Computed values

DFT-PBEsol run on BiSb3SeTe5, neutral Vac(Sb) (site 3 of 3) in a sheet, calculated in a cell of 20 atoms finished: theoretical largest spacing between adjacent energy levels near the Fermi level = 0.406 eV, theoretical energy gap between occupied and unoccupied states = 0.000 eV
LC-ωPBE run on CdHgZn2Se4 in Pm finished: theoretical largest spacing between adjacent energy levels near the Fermi level = 5.836 eV, theoretical energy gap between occupied and unoccupied states = 5.836 eV
DFT-HSE06 run on tetragonal perovskite strontium hafnate, Ir(Hf), substituted fraction x = 1/8 finished: theoretical largest spacing between adjacent energy levels near the Fermi level = 2.157 eV, theoretical energy gap between occupied and unoccupied states = 1.637 eV, net spin magnetisation per cell = 1 μB, highest spin moment of any atom = 0.585 μB; vs observed: undoped SrHfO3 (cubic perovskite, Pm-3m): band gap 6.1 eV
DFT (LDA) run on CdHg2S3 in C2, neutral S vacancy (3-fold site), 24-atom cell finished: theoretical largest spacing between adjacent energy levels near the Fermi level = 1.316 eV, theoretical energy gap between occupied and unoccupied states = 1.316 eV
DFT-r2SCAN run on GdSiO in C2/m, neutral O interstitial, 24-atom cell finished: theoretical largest spacing between adjacent energy levels near the Fermi level = 0.732 eV, theoretical energy gap between occupied and unoccupied states = 0.732 eV
HISS run on wolframite-type indium tantalate finished: theoretical largest spacing between adjacent energy levels near the Fermi level = 6.229 eV, theoretical energy gap between occupied and unoccupied states = 6.229 eV
PBE0 run on tetragonal LiZn2AlO4 (lithium zinc aluminum oxide) in I-42m finished: theoretical largest spacing between adjacent energy levels near the Fermi level = 5.070 eV, theoretical energy gap between occupied and unoccupied states = 5.070 eV
DFT-HSE06 run on α-PbO2 in Pbcn, Co substituting for Pb, 1 in 8 finished: theoretical largest spacing between adjacent energy levels near the Fermi level = 0.494 eV, theoretical energy gap between occupied and unoccupied states = 0.494 eV, net spin magnetisation per cell = 5 μB, highest spin moment of any atom = 3.277 μB; vs observed: undoped PbO2 (β, P42/mnm): optical gap 1.7 eV
DFT-PBEsol run on monoclinic InAl2BP4 in Pm, Si(P) (site 4 of 4), substituted fraction x = 1/16 finished: theoretical largest spacing between adjacent energy levels near the Fermi level = 0.366 eV, theoretical energy gap between occupied and unoccupied states = 0.000 eV
DFT-r2SCAN run on orthorhombic Ta2O5 (tantalum pentoxide) in Pmmn, Ge(O) (site 1 of 3), 2.5% Ge substitution finished: theoretical largest spacing between adjacent energy levels near the Fermi level = 1.083 eV, theoretical energy gap between occupied and unoccupied states = 0.815 eV; vs observed: undoped Ta2O5 (phase not stated): band gap 4.0 eV (approximate)
DFT-r2SCAN run on cubic CsB3H3 in Fm-3m, neutral Vac(B), calculated in a cell of 28 atoms finished: theoretical largest spacing between adjacent energy levels near the Fermi level = 1.437 eV, theoretical energy gap between occupied and unoccupied states = 1.016 eV
DFT-PBEsol run on tetragonal Bi2O2Se (bismuth oxyselenide) in I4/mmm, Co(Bi), substituted fraction x = 1/10 (remark: doubtful) finished: theoretical largest spacing between adjacent energy levels near the Fermi level = 0.271 eV
M08-HX run on orthorhombic Cs2GeAs2 in Ibam finished: theoretical largest spacing between adjacent energy levels near the Fermi level = 3.329 eV, theoretical energy gap between occupied and unoccupied states = 3.329 eV
ωB97X run on RbCl in R3m, Se substituting for Cl (site 2 of 2), 1 in 14 (remark: doubtful) finished: theoretical largest spacing between adjacent energy levels near the Fermi level = 6.623 eV; vs observed: undoped RbCl (NaCl type, Fm-3m): band gap 8.2 eV
DFT-HSE06 run on rhombohedral Zr3N4 (zirconium(IV) nitride) in R-3m, O(N) (3-fold site), substituted fraction x = 1/28 finished: theoretical largest spacing between adjacent energy levels near the Fermi level = 1.907 eV, theoretical energy gap between occupied and unoccupied states = 0.000 eV; vs observed: undoped Zr3N4 (phase not stated): band gap 2.2 eV (approximate value)
rVV10 run on chalcopyrite copper aluminum disulfide, Pt(Cu), substituted fraction x = 1/8 finished: theoretical largest spacing between adjacent energy levels near the Fermi level = 1.236 eV, theoretical energy gap between occupied and unoccupied states = 0.000 eV; vs observed: undoped CuAlS2 (chalcopyrite, I-42d): band gap 3.49 eV
r2SCAN+rVV10 run on B-vanadium pentoxide finished: theoretical largest spacing between adjacent energy levels near the Fermi level = 1.637 eV, theoretical energy gap between occupied and unoccupied states = 1.637 eV; vs observed: V2O5 (Pmmn): band gap 2.4 eV
DFT-HSE06 run on orthorhombic Na2CdBr4 (sodium cadmium bromide) in Cmmm finished: theoretical largest spacing between adjacent energy levels near the Fermi level = 4.371 eV, theoretical energy gap between occupied and unoccupied states = 4.371 eV
DFT-HSE06 run on triclinic Nb2O5 (niobium pentoxide) in P-1, Sn(Nb), substituted fraction x = 1/8 finished: theoretical largest spacing between adjacent energy levels near the Fermi level = 2.444 eV, theoretical energy gap between occupied and unoccupied states = 2.444 eV, net spin magnetisation per cell = 1 μB, highest spin moment of any atom = 0.844 μB; vs observed: undoped Nb2O5 (phase not stated): band gap 3.4 eV (approximate)
PBE0 run on tetragonal SrGeP2 in I-42d finished: theoretical largest spacing between adjacent energy levels near the Fermi level = 2.018 eV, theoretical energy gap between occupied and unoccupied states = 2.018 eV
DFT-HSE06 run on In4P3Sb in P1 finished: theoretical largest spacing between adjacent energy levels near the Fermi level = 0.323 eV, theoretical energy gap between occupied and unoccupied states = 0.323 eV
DFT-HSE06 run on Sc2PbHfO6 in R3, Cd substituting for Sc (site 2 of 2), 1 in 8 finished: theoretical largest spacing between adjacent energy levels near the Fermi level = 2.898 eV, theoretical energy gap between occupied and unoccupied states = 0.929 eV, net spin magnetisation per cell = 1 μB, highest spin moment of any atom = 0.181 μB
ωB97X run on SnGe2SSe2 in P1 (remark: doubtful) finished: theoretical largest spacing between adjacent energy levels near the Fermi level = 3.921 eV, theoretical energy gap between occupied and unoccupied states = 3.921 eV
DFT-r2SCAN run on triclinic Fe3Al2Si3 (iron aluminum silicide) in P-1, C(Si) (7-fold site), 16.7% C substitution finished: theoretical largest spacing between adjacent energy levels near the Fermi level = 0.546 eV, theoretical energy gap between occupied and unoccupied states = 0.546 eV; vs observed: undoped Fe3Al2Si3 (P-1): band gap 0.18 eV (polycrystal, Arrhenius plot of resistivity)